Within r²SCAN+rVV10, RhV₃Te₈ (space group C2/m) is found to have a mean atomic volume of 25.9 Å3/atom.
Within revPBE, cesium vanadium trioxide (CsVO₃) (space group Pbcm) (remark: it relaxed far from the starting structure) is found to have a lattice parameter along the a axis of 6.222 Å, a lattice parameter b of 14.885 Å and a c of 5.764 Å. When it is measured, a = 5.393, b = 12.249, c = 5.786 Å (diffraction, on the paper's own axes).